Simulation summary

PBEsol gives a freestanding sheet of Ga2InTeSe2 (uniaxially strained in-plane by +3%, normal to a shortest lattice vector, remaining dimensions unchanged) an electron effective mass m* of 0.15 m0.
r2SCAN gives SnZr4N2S (P-6m2) a formation energy per atom of -1.52 eV atom⁻¹.
r2SCAN gives AlZr2Sc (I4/mmm) an average atomic basin volume of scandium from Bader analysis of 13.6 Å³, an average atomic basin volume of zirconium from Bader analysis of 22.1 Å³ and an average atomic basin volume of aluminum from Bader analysis of 26.9 Å³.
r2SCAN predicts that KNa2InF6 (R3) has an effective hole mass parallel to the ab plane of 36 m0.
r2SCAN gives neutral V_O in BaIn2P4O14 (C2/c) (8f site at (0.07, 0.32, 0.41), O-rich conditions) an E_f (unrelaxed) of 4.89 eV and a change in total magnetization of 0.0 μ_B.
r2SCAN+rVV10 predicts that Ba3Ge2B6O16 (P-1) has a calculated band gap of 5.06 eV.
PET-OMat-S (machine-learned potential) predicts that Pd2YAs2 (P-3m1) (remark: without LO-TO splitting) has an ω_max(Γ) of 202 cm^-1.
r2SCAN+rVV10 predicts that KSn2Cl5 (I4/mcm) has a shear modulus of 11.1 GPa, a Young's modulus E of 27.7 GPa, a Poisson ratio of 0.25, a density ρ of 3.50 g cm⁻³, an incompressibility K of 17.7 GPa and a universal anisotropy index A^U of 0.24.
r2SCAN+rVV10 predicts that C8H14CaCl2N6O4 (P-1) has an electron effective mass m* of 24.00 m0.
r2SCAN predicts that Bi2SrK (P4/mmm) has a density ρ of 5.88 g cm⁻³, a decomposition energy (negative if stable) of 36 meV per atom, an atomisation energy per atom of 2.52 eV atom⁻¹ and a density of states at the Fermi level of 0.30 per eV per atom.
r2SCAN with HSE06 band edges gives V_Na in HfNa2Si2O7 (P-1) (site multiplicity 2, Wyckoff letter i, coordinates 0.24, 0.39, 0.11) (remark: further charges may be stable) a zero-phonon energy for electron capture at a centre of charge 0 of 5.09 eV, a Franck–Condon relaxation energy on electron trapping by the 0 charge state of 1.62 eV, a mean energy of the phonons coupled to electron capture by a center of charge 0 of 68 meV, a Huang–Rhys factor (lower bound) for electron capture in the 0 charge state of 23.7, a classical CC-diagram barrier to nonradiative electron trapping by a defect of charge 0 of 1.87 eV and an emission peak energy for radiative electron capture in charge state 0 of 3.47 eV.
r2SCAN predicts that Cr2Pd9Ag (P4/mmm) has a C11 of 206 GPa, a C12 of 145 GPa, a C13 of 146 GPa, a C33 of 203 GPa, a C44 of 77.3 GPa and a C66 of 81.7 GPa.
r2SCAN+rVV10 predicts that MnAg5Cl12 (C2/m) has a manganese electric field gradient (Vzz) of -0.38 ×10²¹ V/m², an electric field gradient asymmetry η at the manganese nucleus of 0.33, a Mn quadrupolar coupling constant CQ (absolute value) of 3.04 MHz and a max. NQR freq. (Mn) of 0.895 MHz.
r2SCAN with HSE06 band edges gives Ge_i in strontium orthogermanate (P21/c) (at the chemical potential limit most favorable to the defect) (remark: further charges may be stable) a formation energy (charge -2, Fermi level at VBM) of 13.43 eV.
r2SCAN gives Fe2As (P4/nmm) a bulk modulus B0 of 106 GPa. When it is measured, the bulk modulus is 168.6 GPa (high-pressure synchrotron X-ray diffraction).
r2SCAN gives ZrRh5P (P4/mmm) an average atomic basin volume of zirconium from Bader analysis of 11.7 Å³, an average atomic basin volume of rhodium from Bader analysis of 15.9 Å³ and an average atomic basin volume of phosphorus from Bader analysis of 11.6 Å³.
r2SCAN predicts that Ga5P3Te2S (Pmm2) has an average Bader charge of Ga of 0.89 e, an average Bader charge of P of -0.89 e, an average Bader charge of Te of -0.45 e and an average Bader charge of S of -0.89 e.
r2SCAN gives Al2Ag5Y (Immm) an yttrium electric field gradient (Vzz) of -4.82 ×10²¹ V/m², an electric field gradient asymmetry η at the yttrium nucleus of 0.04, an aluminum electric field gradient (Vzz) of 2.15 ×10²¹ V/m², an electric field gradient asymmetry η at the aluminum nucleus of 0.70, an Al quadrupolar coupling constant CQ (absolute value) of 7.64 MHz and a max. NQR freq. (Al) of 2.12 MHz.
r2SCAN gives Bi2NdLi3 (P-3m1) a bulk modulus B0 of 40 GPa.
HSE06 gives Ni3Pt4Pd2Fe3 (P2/m) (remark: doubtful: it includes the strain energy of another functional's geometry) a formation energy per atom of -0.44 eV atom⁻¹.
HSE06 predicts that GdCo2CmO6 (Pmc21) has a calculated band gap of 2.61 eV.
PBEsol+SOC gives Ge_B in SrB2PtO6 (R-3) (substitution level 1/8) a total magnetization of the cell of 0.983 μ_B, a largest local magnetic moment (spin contribution) of 0.555 μ_B and a largest magnitude of the atomic orbital moment μL of 0.182 μ_B.
r2SCAN+rVV10 with HSE06 band edges predicts that Bi2O2Se(112) with a BaO(100) overlayer has an Ev(BaO) - Ev(Bi2O2Se) of -0.858 eV and an Ec(BaO) - Ec(Bi2O2Se) of 1.42 eV.
r2SCAN with HSE06 band edges gives O vacancy in ZnTaO3F (P-1) (site 2i at 0.24 0.31 0.5, in the growth that favours it most) (remark: further charges may be stable) a formation energy with the Fermi level at midgap of 0.00 eV.